Calculated properties

beta-FeP4 (C2/c) was studied in r²SCAN with spin–orbit coupling (remark: The undoped crystal's own electrons and holes change the coefficient by 10 μV/K or more up to 10¹⁸ per cm³ at 900 K, and the second set's often at heavier doping and lower temperature too. Those values hang on the gap, and on giving electrons and holes the same relaxation time. r2SCAN usually makes a gap too narrow), where its undoped conductivity over relaxation time (best conducting, 600 K) equals 0.00047 ×10¹⁸ per Ω m s, its undoped conductivity over relaxation time (best conducting, 900 K) equals 0.027 ×10¹⁸ per Ω m s, its undoped conductivity over relaxation time (second, 600 K) equals 0.00030 ×10¹⁸ per Ω m s, its undoped conductivity over relaxation time (second, 900 K) equals 0.020 ×10¹⁸ per Ω m s, its undoped conductivity over relaxation time (third, 600 K) equals 0.00021 ×10¹⁸ per Ω m s and its undoped conductivity over relaxation time (third, 900 K) equals 0.015 ×10¹⁸ per Ω m s.
Within r²SCAN+U+rVV10, monoclinic Cs2CrVBr6 (cesium chromium vanadium bromide) (C2/m) is found to have a nearest neighbours (Cr–Br) of 2.57 Å, a nearest neighbours (V–Br) of 2.64 Å and a nearest neighbours (Cs–Br) of 3.72 Å.
Within r2SCAN meta-GGA, cubic PdCu2Ag intermetallic (Fm-3m) is found to have a plasma frequency of 6.78 eV, a rms Fermi velocity of 9.37 ×10⁵ m/s and a resistivity times mean free path of 10.3 ×10⁻¹⁶ Ω m².
HfMn6Ga2Sn4 (P6/mmm) was studied in r2SCAN meta-GGA, where its mean Bader basin volume (Hf) equals 17.1 Å³, its mean Bader basin volume (Mn) equals 13.7 Å³, its mean Bader basin volume (Ga) equals 18.7 Å³ and its mean Bader basin volume (Sn) equals 23.7 Å³.
Within r2SCAN meta-GGA, rhombohedral Sm2Fe17N3 (samarium iron nitride) (R-3m) is found to have a net moment without 4f moments of 44.59 μB per formula unit, a magnetisation without 4f moments of 1.87 T and a spin polarisation at Fermi level percent without 4f moments of 8.
Within r²SCAN+rVV10 shifted to the HSE06 gap, triclinic C14H4S12 (P-1) is found to have a refractive index at 589 nm (at 52° from a) of 1.87, a refractive index at 589 nm (at 28° from b) of 2.55 and a refractive index at 589 nm (at 35° from c) of 2.64.
Within r2SCAN meta-GGA, cubic HfFeIrZn intermetallic (F-43m) (on the lattice of TiFeIrZn) (remark: doubtful: the run may have ended in a false, metastable or unconverged electronic or spin state) is found to have a net moment of 0.24 μB per atom.
triclinic F19O5V6 (P1) was studied in r²SCAN+U+rVV10, where its electrons per atom (filled shells, V 3d) equals 2.7, its band centre from the valence band top (filled shells, V 3d) equals -4.67 eV, its electrons per atom (filled shells, O 2p) equals 4.5, its band centre from the valence band top (filled shells, O 2p) equals -3.38 eV, its electrons per atom (filled shells, F 2p) equals 5.4 and its band centre from the valence band top (filled shells, F 2p) equals -3.73 eV.
trigonal AgBa3O9Te2 (P-3m1) was studied in r2SCAN meta-GGA, where its interband ε2 (3 eV) equals 2.6 and its interband ε2 (5 eV) equals 1.5.
Within r²SCAN+rVV10, monoclinic C17H14FNO3 (P2_1) is found to have an energy above hull of 235 meV/atom, a cohesive energy of 5.17 eV/atom and a density of 1.43 g/cm³.
Within r²SCAN+rVV10, monoclinic C10H13NO (P2_1) is found to have a field gradient Vzz (O) of -14.3 ×10²¹ V/m², a field gradient's asymmetry (O) of 0.44, a quadrupole coupling size (O) of 8.82 MHz, a highest NQR line (O) of 2.56 MHz, a field gradient Vzz (N) of -6.92 ×10²¹ V/m² and a field gradient's asymmetry (N) of 0.28.
tetragonal Rb2PdCl4 (rubidium tetrachloropalladate) (P4/mmm) was studied in HSE06 hybrid DFT, where its calculated least direct gap equals 3.24 eV and its calculated band gap with spin-orbit coupling equals 3.16 eV.
Within r2SCAN meta-GGA, monoclinic TbTaO4 (terbium tantalate) (P2/c) (temperature: 300) is found to have a lattice thermal conductivity in its best direction at 300 K by the Boltzmann equation in r2SCAN of 9.04 W/(m K), a mean lattice thermal conductivity with one isotope of each element at 300 K by the Boltzmann equation in r2SCAN of 7.30 W/(m K), a share of the heat-carrying phonons' scattering that is by four-phonon collisions at 300 K by the Boltzmann equation in r2SCAN of 4.0 %, a free path beyond which half of the heat is carried at 300 K by the Boltzmann equation in r2SCAN of 32.1 nm, a lattice thermal conductivity along a at 300 K by the Boltzmann equation in r2SCAN of 8.13 W/(m K) and a lattice thermal conductivity along b at 300 K by the Boltzmann equation in r2SCAN of 5.36 W/(m K).
P63/mmc WSe2(0001) on Fd-3m ZnGa2O4(111) was studied in r²SCAN+rVV10 with HSE06 band edges, where its valence offset (film less substrate) equals 0.32 eV and its conduction offset (film less substrate) equals -2.68 eV.
Within r2SCAN meta-GGA, cubic Sr4Zn6F19 (strontium zinc fluoride) (I23) is found to have a mean phonon frequency of 214 cm-1, a Debye temperature of the mean phonon frequency of 410 K, a widest phonon gap of 0 cm-1, a zero point energy of 39.7 meV/atom and an isochoric specific heat at 298 K of 0.592 J/(g K).
Ba2RhCu (Amm2) was studied in r2SCAN meta-GGA, where its permittivity at 633 nm (ε1) equals 3.4 and its permittivity at 633 nm (ε2) equals 14.
The (001) facet of monoclinic SiO2 (silica) (C2/m) (half a layer of O termination above 2 Si, from the bulk band edges) was studied in r2SCAN meta-GGA, where its surface electron affinity equals 3.36 eV. Measurements on SiO2 (amorphous) find a surface electron affinity of 0.9 eV (298 K).
triclinic F6GeHTl (P1) was studied in DD-r²SCANH, where its calculated band gap equals 8.90 eV.
tetragonal Tl2MnF5 (thallium manganese fluoride) (P4/mmm) was studied in PBEsol+DMFT, where its largest lasting moment of a d shell in the paramagnet equals 3.912 μB and its largest instantaneous moment of a d shell equals 3.963 μB.
Within r2SCAN meta-GGA, the (0001) facet of rhombohedral Fe2Ir3 intermetallic (R-3m) (10.6 Å film) is found to have a density of states within about 0.2 eV of the Fermi level of 1.114 states/eV per atom, a spin polarisation near the Fermi level of -19.05 % and a largest spin moment on one atom of 3.261 μB.
monoclinic Ge5La4Si2 (P2/m) was studied in r2SCAN meta-GGA, where its elastic constant (C46) equals 3.8 GPa.
Within mBEEF, orthorhombic MnPd3O6 (manganese palladium oxide) (Cmmm) (remark: doubtful: it includes the strain energy of another functional's geometry) is found to have an energy of formation of -1.00 eV per atom.
Within r2SCAN meta-GGA, Cu2Se (P43212) is found to have an energy of formation of -0.10 eV per atom. Measurements on Cu2Se (P21/c) find a formation enthalpy of -65.7 kJ/mol (powder, 298.15 K, EMF).
monoclinic Rb2KYbF6 (rubidium potassium ytterbium fluoride) (P2_1/c) was studied in r2SCAN meta-GGA, where its energy of formation equals -3.46 eV per atom.
Within derived from AMSET without the carriers' screening of phonons (r²SCAN's bands fitted to HSE06's, with spin-orbit coupling), and from the phonons' Boltzmann equation (r²SCAN), tetragonal Cu2InGaS4 (copper indium gallium sulfide) (I-4) is found to have a peak figure of merit with holes at 600 K for the lattice scaled from 300 K of 0.366.
Within r²SCAN+rVV10, trigonal Y3Bi2Se (yttrium bismuth selenide) (P-3m1) is found to have an interband ε2 (0.5 eV) of 9.2, an interband ε2 (0.75 eV) of 18, an interband ε2 (1 eV) of 9.3, an interband ε2 (1.25 eV) of 6.7, an interband ε2 (1.5 eV) of 5.0 and an interband ε2 (2 eV) of 11.
In5Al2P5As2 (Imm2) was studied in SevenNet-0+D3(BJ) (machine-learned potential) (remark: without LO-TO splitting), where its top optical phonon equals 390 cm⁻¹.
Within r2SCAN meta-GGA, rhombohedral ScNiGe2 (scandium nickel germanide) (R-3m) is found to have an electrons per atom (filled shells, Sc 3d) of 2.0, a band centre from the Fermi level (filled shells, Sc 3d) of -2.38 eV, an electrons per atom (filled shells, Ni 3d) of 8.9, a band centre from the Fermi level (filled shells, Ni 3d) of -2.46 eV, an electrons per atom (filled shells, Ge 4s) of 1.4 and a band centre from the Fermi level (filled shells, Ge 4s) of -9.33 eV.
Within r²SCAN+rVV10, orthorhombic La2Se3 (lanthanum(III) selenide) (Pnma) is found to have a mean Bader basin volume (La) of 21.7 Å³ and a mean Bader basin volume (Se) of 32.3 Å³.
Within r2SCAN meta-GGA, Ca2MgSn8 (P4/mmm) is found to have a states at Fermi level with spin-orbit coupling of 0.42 per eV per atom.
orthorhombic Sc3MnGa5 intermetallic (Amm2) was studied in r2SCAN meta-GGA, where its states at the Fermi level equals 0.57 per eV per atom.
Ca2NbMoO6 (C2/m) was studied in r²SCAN+U, where its electron mass (normal to the bc plane) equals 0.69 m_e, its electron mass (along b) equals 1.2 m_e and its electron mass (along c) equals 1.2 m_e.